HISS run on Mg2Rh2Al in P4/mbm, neutral Rh-on-Al antisite, 40-atom cell finished: D(E) averaged from about 0.4 eV below to about 0.4 eV above EF = 0.164 states/eV per atom
HSE06 run on orthorhombic LaYMn2Ru2P4 in C222, no. 21 finished: D(E) averaged from about 0.4 eV below to about 0.4 eV above EF = 0.339 states/eV per atom, Hill shear modulus = 102.1 GPa, VRH Young's modulus = 245.5 GPa, maximum zone-centre vibrational frequency of the computational cell = 466.0 cm^-1, E_mix (ref. LaMnRuP2 and YMnRuP2, both I-4m2) = 15.12 meV per atom, νH = 0.203
r2SCAN+D4 run on triclinic CaCu11Si in P-1, no. 2, neutral V_Cu (next to 1 Ca, 12 Cu and 1 Si), 26-atom cell finished: D(E) averaged from about 0.4 eV below to about 0.4 eV above EF = 0.310 states/eV per atom
r2SCAN run on NaBa3Ta2O9 in P-3m1 finished: D(E) averaged from about 0.4 eV below to about 0.4 eV above EF = 0.641 states/eV per atom
mBEEF run on tetragonal ZrPd8 in I4/mmm, no. 139 finished: D(E) averaged from about 0.4 eV below to about 0.4 eV above EF = 0.861 states/eV per atom
r2SCAN+D3(BJ)-ATM run on trigonal Sc3RhGa3Si2 in P31m, no. 157, Mg_Sc, 1 in 9 finished: D(E) averaged from about 0.4 eV below to about 0.4 eV above EF = 0.274 states/eV per atom
LDA run on Co3Al3Si in R-3m finished: D(E) averaged from about 0.4 eV below to about 0.4 eV above EF = 0.618 states/eV per atom, largest atomic spin magnetic moment = 0.002 μ_B
r2SCAN+rVV10 run on tetragonal Ta2Mn in I4/mcm, no. 140 finished: D(E) averaged from about 0.4 eV below to about 0.4 eV above EF = 0.953 states/eV per atom, spin polarization near EF = -5.14 %, largest atomic spin magnetic moment = 1.950 μ_B
r2SCAN run on LaCuPt2Zn2 in Cccm finished: D(E) averaged from about 0.4 eV below to about 0.4 eV above EF = 0.407 states/eV per atom, maximum zone-centre vibrational frequency of the computational cell = 264.8 cm^-1
AM05 run on hexagonal Ta9Co2S6 in P-62m, no. 189 finished: D(E) averaged from about 0.4 eV below to about 0.4 eV above EF = 0.532 states/eV per atom
LDA run on hexagonal Sc5Si3 in P63/mcm, no. 193, Bi_Sc (15-fold site), 1 in 20 finished: D(E) averaged from about 0.4 eV below to about 0.4 eV above EF = 0.709 states/eV per atom
LDA run on trigonal PdAg3Au3In5 in P3m1, no. 156, on the lattice of PdNi3Au3In5 finished: D(E) averaged from about 0.4 eV below to about 0.4 eV above EF = 0.349 states/eV per atom
BLYP run on orthorhombic MnPd5Ni6 in Pmm2, no. 25 finished: D(E) averaged from about 0.4 eV below to about 0.4 eV above EF = 1.442 states/eV per atom, spin polarization near EF = -44.44 %, largest atomic spin magnetic moment = 3.215 μ_B
vdW-DF-cx run on cubic HfCo4Ag in F-43m, no. 216 finished: D(E) averaged from about 0.4 eV below to about 0.4 eV above EF = 1.253 states/eV per atom, spin polarization near EF = -60.67 %, largest atomic spin magnetic moment = 1.278 μ_B
PBEsol run on tetragonal TiV2N in P4/nmm, no. 129, Hf_Ti, 1 in 8 finished: D(E) averaged from about 0.4 eV below to about 0.4 eV above EF = 0.798 states/eV per atom
HSE06 run on rhombohedral Sc4Hf3TaN8 in R-3m, no. 166, O_N (next to 3 Hf and 3 Sc), 1 in 16 finished: D(E) averaged from about 0.4 eV below to about 0.4 eV above EF = 0.207 states/eV per atom
PBEsol run on orthorhombic Ca2Ni3GaSi4 in C222, no. 21, Co_Ni (4-fold site), 1 in 9 (remark: doubtful: it relaxed to a cell whose proportions differ from the given one's by over 8%) finished: D(E) averaged from about 0.4 eV below to about 0.4 eV above EF = 0.435 states/eV per atom
SG4 run on tetragonal Hf6ZrTiN2 in P4/mmm, no. 123, P4/mmm order with 67% unlike pairs finished: D(E) averaged from about 0.4 eV below to about 0.4 eV above EF = 0.882 states/eV per atom
rMS-RPBEl run on monoclinic Ni7AuAl4 in Pm, no. 6 finished: D(E) averaged from about 0.4 eV below to about 0.4 eV above EF = 0.542 states/eV per atom
HSE06 run on tetragonal Ti2FePd9 in P4/mmm, no. 123, +3% shear strain between [001] and [100] (remark: doubtful: the cell isn't fully relaxed) finished: D(E) averaged from about 0.4 eV below to about 0.4 eV above EF = 0.291 states/eV per atom, spin polarization near EF = -5.13 %, largest atomic spin magnetic moment = 3.759 μ_B, strain-induced change in total energy = 2.331 meV per atom, τ = 3.234 GPa
LDA run on RhPt5Zn6 in P2/m finished: D(E) averaged from about 0.4 eV below to about 0.4 eV above EF = 0.282 states/eV per atom
r2SCAN run on tetragonal Pt2Pd10AsP in I4/mmm, no. 139 finished: D(E) averaged from about 0.4 eV below to about 0.4 eV above EF = 0.696 states/eV per atom, E_mix (ref. PtPd5As and PtPd5P, both P4/mmm) = 2.742 meV per atom
r2SCAN run on L12 TiAl3 in Pm-3m, Nb substituting for Ti, 1 in 8 finished: D(E) averaged from about 0.4 eV below to about 0.4 eV above EF = 0.519 states/eV per atom
vdW-DF-cx run on orthorhombic Ti3Ni4Ge2Si2 in Immm, no. 71 finished: D(E) averaged from about 0.4 eV below to about 0.4 eV above EF = 0.559 states/eV per atom
TM run on tetragonal Sr2AgCu3Sb4 in P-4m2, no. 115, neutral V_Sb (site 1 of 3), 30-atom cell finished: D(E) averaged from about 0.4 eV below to about 0.4 eV above EF = 0.310 states/eV per atom
BEEF-vdW run on orthorhombic Ag2In in Pnma, no. 62 finished: D(E) averaged from about 0.4 eV below to about 0.4 eV above EF = 0.297 states/eV per atom
LDA run on orthorhombic TaIrSi in Pnma, no. 62, Sc_Ta, 1 in 8 finished: D(E) averaged from about 0.4 eV below to about 0.4 eV above EF = 0.398 states/eV per atom
r2SCAN run on tetragonal NbMoO5 in P4/nmm, no. 129, F_O (next to 1 Nb), 1 in 20 finished: D(E) averaged from about 0.4 eV below to about 0.4 eV above EF = 0.354 states/eV per atom
PBEsol run on paramelaconite (Cu4O3) finished: D(E) averaged from about 0.4 eV below to about 0.4 eV above EF = 0.443 states/eV per atom, spin polarization near EF = 3.53 %, largest atomic spin magnetic moment = 0.261 μ_B; vs experiment: ordered moment 0.46 μB (single crystal, for Cu, single-crystal neutron diffraction)
BEEF-vdW run on hexagonal MgAgZn in P-6m2, no. 187, Li_Zn, 1 in 12 finished: D(E) averaged from about 0.4 eV below to about 0.4 eV above EF = 0.280 states/eV per atom
r2SCAN run on orthorhombic Zr3Pd3Al2Ga in Amm2, no. 38, Amm2 order with 50% unlike pairs finished: D(E) averaged from about 0.4 eV below to about 0.4 eV above EF = 0.455 states/eV per atom, relative energy vs. the Amm2 ordering with 33% heteroatomic pairs = -0.672 meV per atom
LDA run on orthorhombic RuCo in Pmma, no. 51 finished: D(E) averaged from about 0.4 eV below to about 0.4 eV above EF = 1.358 states/eV per atom, spin polarization near EF = 4.78 %, largest atomic spin magnetic moment = 0.394 μ_B